DFT results

## BFe2O4 warwickite [P2_1/c]
r²SCAN+U+rVV10 results
shear modulus: 57 GPa
Young's modulus: 153 GPa

## AlO4V [Cmm2]
r2SCAN meta-GGA results
shear modulus: 116 GPa
Young's modulus: 293 GPa

## Ir2MgZr [Fm-3m]
r2SCAN meta-GGA results
shear modulus: 94.4 GPa
Young's modulus: 244 GPa
Poisson ratio: 0.29
density: 12.8 g/cm³
hydrostatic bulk modulus: 194 GPa
universal anisotropy index: 0.17

## Au3NbPd4 [I4/mmm]
r2SCAN meta-GGA results
shear modulus: 52.4 GPa
Young's modulus: 143 GPa
Poisson ratio: 0.36
density: 14.3 g/cm³
hydrostatic bulk modulus: 176 GPa
universal anisotropy index: 0.61

## Eu2O3 [C2/m]
r2SCAN meta-GGA results
shear modulus: 53.6 GPa
Young's modulus: 140 GPa
Poisson ratio: 0.31
density: 7.99 g/cm³
hydrostatic bulk modulus: 115 GPa
universal anisotropy index: 1.3
lab value: shear modulus = 58.4 GPa (polycrystal, sonic resonance), Young's modulus = 147.7 GPa (polycrystal, sonic resonance), Poisson's ratio = 0.26 (polycrystal, 94% dense, sonic resonance), density = 7.951 g/cm³ (B-type, monoclinic, theoretical (fully dense)), bulk modulus = 159 GPa (give or take 9, by x-ray diffraction under pressure)

## B2O4Sr [Pbca]
r2SCAN meta-GGA results
shear modulus: 40 GPa
Young's modulus: 102 GPa

## Ag2Al6Ba [P4/mmm]
r2SCAN meta-GGA results
shear modulus: 24.0 GPa
Young's modulus: 63.9 GPa
Poisson ratio: 0.33
density: 4.64 g/cm³
hydrostatic bulk modulus: 63.3 GPa
universal anisotropy index: 14

## Ca2Cu3Ge4Ir [P-4m2]
r2SCAN meta-GGA results
shear modulus: 32.7 GPa
Young's modulus: 88.3 GPa
Poisson ratio: 0.35
density: 7.19 g/cm³
hydrostatic bulk modulus: 97.4 GPa

## Mo2Pt9Zn [P4/mmm]
r2SCAN meta-GGA results
shear modulus: 98.2 GPa
Young's modulus: 261 GPa
Poisson ratio: 0.33
density: 18.4 g/cm³
hydrostatic bulk modulus: 258 GPa
universal anisotropy index: 0.31

## Cu3MnTi8 [P4/mmm]
r2SCAN meta-GGA results
shear modulus: 57 GPa
Young's modulus: 148 GPa

## ordered NiGa0.75Al0.25 [P4/mmm]
r2SCAN meta-GGA results
shear modulus: 58.5 GPa
Young's modulus: 158 GPa
Poisson ratio: 0.35
density: 8.24 g/cm³
hydrostatic bulk modulus: 178 GPa
universal anisotropy index: 3.5

## MgO3V [R3c]
r2SCAN meta-GGA results
shear modulus: 94 GPa
Young's modulus: 239 GPa